{"compound": "AsSeI", "space_group": "P21/c", "method": "r2SCAN+rVV10", "average Bader charge of As [e]": 0.59, "average Bader charge of Se [e]": -0.33, "average Bader charge of I [e]": -0.27}
{"compound": "C12H22Au2Cl6F4P2", "space_group": "C2/m", "method": "r2SCAN+rVV10", "mass per unit volume [g/cm³]": 2.61}
{"compound": "SnCdAg2S4", "space_group": "I-42m", "method": "r2SCAN+SOC", "volume per atom [Å³/atom]": 24.6}
{"compound": "Ba2BiTaO6", "space_group": "C2/m", "method": "r2SCAN meta-GGA", "hull distance [meV atom⁻¹]": 10, "cohesion energy [eV atom⁻¹]": 5.91, "mass per unit volume [g/cm³]": 8.01, "heat of formation with spin-orbit effects included [eV atom⁻¹]": -2.717}
{"compound": "Nb4Ta5Zr", "space_group": "P4/mmm", "system": "(101) surface, 9.7 Å thick layer", "method": "DFT-LDA", "DOS near EF (about ±0.2 eV) [states/eV per atom]": 1.116}
{"compound": "Zn2Au3Sr", "space_group": "P6/mmm", "method": "r2SCAN meta-GGA", "unscreened Drude plasma frequency ħω_p [eV]": 6.85, "minimum unscreened ħω_p over polarizations [eV]": 5.44, "localized surface plasmon resonance quality factor −ε1/ε2 at 633 nm": 2.3, "fraction of incident sunlight absorbed by an opaque specimen [%]": 21, "T_vis of a 10 nm film [%]": 50, "bandwidth of hyperbolic dispersion [eV]": 0.00}
{"compound": "ZnRhMg2Sr", "space_group": "P4/mmm", "method": "r2SCAN meta-GGA", "ΔEf [eV atom⁻¹]": -0.27}
{"compound": "Rb3SrP2O8", "space_group": "C2/m", "method": "r2SCAN meta-GGA", "magnetic moment [μ_B/atom]": 0.07}
{"compound": "ZnAg4Sr5", "space_group": "P4/mmm", "method": "r2SCAN meta-GGA", "average Bader charge of Sr [e]": 1.28, "average Bader charge of Ag [e]": -1.28, "average Bader charge of Zn [e]": -1.25}
{"compound": "CoCu2YSr2O7", "space_group": "Ima2", "method": "r2SCAN+U", "splitting between the top valence band and the next same-spin band [eV]": 0.00}
{"compound": "CuRhZrSi2", "space_group": "I-4m2", "method": "HSE06 hybrid DFT", "DOS near EF (about ±0.2 eV) [states/eV per atom]": 0.331}
{"compound": "HfO2", "space_group": "Pca21", "system": "Ta on Hf's site next to Y on Hf's site", "method": "HSE06 hybrid DFT", "remark": "some electrons of Ta_Hf–Y_Hf(-6) may be the host's own; Ta_Hf–Y_Hf(-6) may not be converged; some electrons of Ta_Hf(-5) may be the host's own; Ta_Hf(-5) may not be converged", "binding energy Eb for Fermi energy at the conduction band edge (> 0 is attractive) [eV]": -0.40}
{"compound": "copper(110) contact on tetragonal hafnium oxide (100), lattice match 2", "method": "r2SCAN+rVV10 with HSE06 band edges", "remark": "this method failed a lab check: a barrier's change between two metals on one substrate", "n-type barrier height [eV]": 2.08, "p-type barrier height [eV]": 4.22}
{"compound": "tellurite (TeO2)", "system": "oxygen self-interstitial, at the chemical potential limit most favorable to the defect", "method": "r2SCAN+rVV10 with HSE06 band edges", "remark": "further charges may be stable", "formation energy at the VBM for charge state 0 [eV]": 1.62, "formation energy at the VBM for charge state -2 [eV]": 5.43}
{"compound": "Mg15CaB144N16", "space_group": "R3m", "method": "r2SCAN meta-GGA", "ΔEf [eV atom⁻¹]": -0.44}
{"compound": "CoNi4Ag3", "space_group": "P4mm", "system": "+1.5% biaxial strain in the (100) plane", "method": "DFT (PBEsol)", "calculated E_gap [eV]": 0.00}
{"compound": "BiZnF5", "space_group": "C2/c", "method": "r2SCAN meta-GGA", "F 2p PDOS per atom integrated over occupied states": 5.7, "occupied F 2p band center relative to the valence band maximum [eV]": -3.18}
{"compound": "CaSrBN2Cl", "space_group": "Pnma", "method": "an estimate of Ce³⁺'s light (r2SCAN+U ΔSCF and a learned potential's force constants, scaled to measurement)", "predicted energy of the 5d–4f luminescence of Ce³⁺ [eV]": 2.45}
{"compound": "CdCs2Ge3S8", "space_group": "P212121", "measured": "a = 7.419, b = 12.51, c = 17.084 Å (293 K, diffraction, on the paper's own axes)", "method": "DFT (PBE)", "unit-cell parameter a [Å]": 7.574, "b lattice parameter [Å]": 13.643, "lattice constant c [Å]": 17.353}
{"compound": "C7H3CdNO4", "space_group": "P21/c", "method": "r2SCAN+rVV10", "electron effective mass m* [m₀]": 12.00}
{"compound": "MnAlSi2", "space_group": "Pmma", "method": "r2SCAN meta-GGA", "magnetic moment [μ_B/atom]": 0.00}
{"compound": "Dy2Te4O11", "space_group": "C2/c", "method": "r2SCAN meta-GGA", "remark": "4f levels left out", "hull distance [meV atom⁻¹]": 0.0, "mass per unit volume [g/cm³]": 6.82, "heat of formation with spin-orbit effects included [eV atom⁻¹]": -1.997}
{"compound": "NdMn4Al8", "space_group": "I4/mmm", "method": "r2SCAN meta-GGA", "average Bader charge of Nd [e]": 1.32, "average Bader charge of Mn [e]": -0.99, "average Bader charge of Al [e]": 0.33}
{"compound": "UMn2Na2Se6", "space_group": "C2/m", "method": "r2SCAN+rVV10", "Mn 3d PDOS per atom integrated over occupied states": 5.3, "Mn 3d-band center vs. EF (occupied states) [eV]": -3.34, "U 6d PDOS per atom integrated over occupied states": 2.6, "U 5f PDOS per atom integrated over occupied states": 2.9, "U 5f-band center vs. EF (occupied states) [eV]": -1.19, "Se 4p PDOS per atom integrated over occupied states": 4.7}